{"compound": "V5Cr", "space_group": "P4/mmm", "system": "on the lattice of Ta5Cr", "method": "r²SCAN", "remark": "doubtful; without LO-TO splitting", "highest zone-center phonon [cm⁻¹]": 195}
{"compound": "Ba₂AlH₇", "space_group": "C2/c", "method": "r²SCAN", "remark": "without LO-TO splitting", "highest zone-center phonon [cm⁻¹]": 1550}
{"compound": "SiS₂", "space_group": "P3₂21", "system": "1.5 GPa", "method": "LDA", "remark": "without LO-TO splitting", "highest zone-center phonon [cm⁻¹]": 547, "expt.": "SiS2 (bulk chain structure of edge-sharing tetrahedra, Ibam) at ambient pressure: highest zone-centre phonon 630 cm⁻¹ (Raman)"}
{"compound": "V₄CuZn", "space_group": "P4/mmm", "method": "HSE06", "remark": "without LO-TO splitting", "highest zone-center phonon [cm⁻¹]": 320}
{"compound": "NaErS2", "space_group": "R-3m", "method": "r²SCAN", "remark": "without LO-TO splitting", "highest zone-center phonon [cm⁻¹]": 286}
{"compound": "CdCN₂", "space_group": "R3̄m", "system": "under biaxial strain of +1% in the (0001) plane", "method": "GGA-PBEsol", "remark": "without LO-TO splitting", "highest zone-center phonon [cm⁻¹]": 2007}
{"compound": "Ti₆WO₁₂", "space_group": "R3̄", "method": "PET-OMat-S (machine-learned potential)", "remark": "without LO-TO splitting", "highest zone-center phonon [cm⁻¹]": 656}
{"compound": "cubic double perovskite Sr2MnWO6", "space_group": "Fm-3m", "method": "r2SCAN+U", "remark": "has imaginary modes; without LO-TO splitting", "highest zone-center phonon [cm⁻¹]": 863, "expt.": "Sr2MnWO6 (P21/c): highest zone-centre phonon 830 cm⁻¹ (powder, Raman)"}